## ScPtGa [#62], substitutional titanium on the scandium site, on 1 of 8 sublattice sites
WC results
remark: doubtful: it includes the strain energy of another functional's geometry
substitution energy: 0.91 eV

## Heusler NbNi2Sn
GGA-PBEsol results
lowest optical phonon at the zone centre (negative if imaginary): 119.1 cm⁻¹

## ordered RbMg0.5Hg0.5F3 [#225]
HSE06+BSE results
binding energy of the lowest direct exciton: 1.724 eV
refractive index at 589 nm with excitons: 1.633

## NaCdAs [#62], cadmium on the sodium site
HSE results
transition level above valence band (+1/0): 0.23 eV
transition level below conduction band (+1/0): 0.00 eV

## BaCaMnTe3 [Cmcm]
r2SCAN+rVV10 shifted to the HSE06 gap results
refractive index at 589 nm (along a): 2.82
refractive index at 589 nm (along b): 2.76
refractive index at 589 nm (along c): 2.87

## Na (100) on a NaCl (100) substrate
r2SCAN+rVV10 results
shortest distance across: 2.87 Å
interface dipole: 0.523 eV

## Sr2BiRhO6 [#12]
HSE results
theoretical least direct gap: 1.17 eV
theoretical band gap with spin-orbit coupling: 1.02 eV
theoretical least direct gap with spin-orbit coupling: 1.20 eV

## Mg6IrAg2 [#164]
r²SCAN results
resistivity times mean free path along worst axis: 12.8 ×10⁻¹⁶ Ω m²

## Ti2V2Zn [#139]
r²SCAN results
colour CIELAB (L*): 77
colour CIELAB (a*): -1
colour CIELAB (b*): 0.00
colour CIELAB (C*): 1

## Ca2BiO2(AsO4) [#36]
r²SCAN results
strongest Raman line: 813 cm-1
strongest Raman line percent of area: 18
strongest Raman line efficiency: 99 ×10⁻⁹ per cm per sr
total Raman efficiency: 550 ×10⁻⁹ per cm per sr
mean electronic permittivity: 3.54

## LiAgScAlS4 [#82], at the lattice parameters of LiAgAlGaS4
r²SCAN results
bulk modulus: 65 GPa

## NaIO2F2 [#63]
r²SCAN results
electron density of states mass: 6.4 m_e
effective density of conduction states at 300 K: 4e+20 per cm³
distance to the next conduction band: 0.18 eV
hole mass: 2.9 m_e
hole density of states mass: 15 m_e
effective density of valence states at 300 K: 1.5e+21 per cm³

## ZrNbMo2S8 [#187]
rev-vdW-DF2 results
volume: 19.2 Å³/atom

## Ba2PbAmO6 [#2]
r²SCAN results
nearest neighbours (Pb–O): 2.15 Å
nearest neighbours (Am–O): 2.17 Å
nearest neighbours (Ba–O): 2.78 Å

## LiCuGa2Se4 [#121]
r²SCAN results
energy of formation: -0.80 eV/atom

## AlBN2 [#115], -0.75% equibiaxial strain in (110)
PET-MAD-S 1.6 (machine-learned potential) results
lowest optical phonon at the zone centre (negative if imaginary): 445.2 cm⁻¹
mean lattice thermal conductivity at 300 K: 115.0 W/(m K)
lattice thermal conductivity across the c axis at 300 K: 126.4 W/(m K)
lattice thermal conductivity along the c axis at 300 K: 92.18 W/(m K)
mean lattice thermal conductivity at 300 K with a single isotope of each element: 117.9 W/(m K)

## AgBiSe2 [#43]
HSE results
theoretical least direct gap: 0.87 eV
theoretical band gap with spin-orbit coupling: 0.18 eV
theoretical least direct gap with spin-orbit coupling: 0.36 eV
measured: AgBiSe2 (P-3m1): band gap 0.6 eV (at an unstated temperature)

## La3Nb2P2N4 [#139]
r²SCAN results
width of hyperbolic range: 0.42 eV
mean interband ε2 from 800 to 2500 nm: 3.5

## BiCu3S3 [P212121], interstitial Cu
r2SCAN with HSE06 band edges results
transition level above valence band (+1/0): 1.23 eV
transition level below conduction band (+1/0): 0.48 eV
transition level above valence band (0/-1): 1.40 eV
transition level below conduction band (0/-1): 0.31 eV

## Sm2O3 [Ia-3], no spin
HSE results
density: 7.11 g/cm³
measured: Sm2O3 (cubic, Ia-3): density 7.31 g/cm³

## Si5C [P-6m2]
GGA-PBEsol results
lowest optical phonon at the zone centre (negative if imaginary): 64.33 cm⁻¹

## KAlH4P4O14 [#2]
HSE results
theoretical least direct gap: 7.93 eV
theoretical band gap with spin-orbit coupling: 7.82 eV

## Ba4Pb2Mg11F34 [P-1]
r²SCAN results
bulk modulus: 66 GPa

## cation-ordered wurtzite Zn3WN4, zinc on the tungsten site
HSE results
transition level above valence band (-3/-4): 2.82 eV
transition level below conduction band (-3/-4): 1.02 eV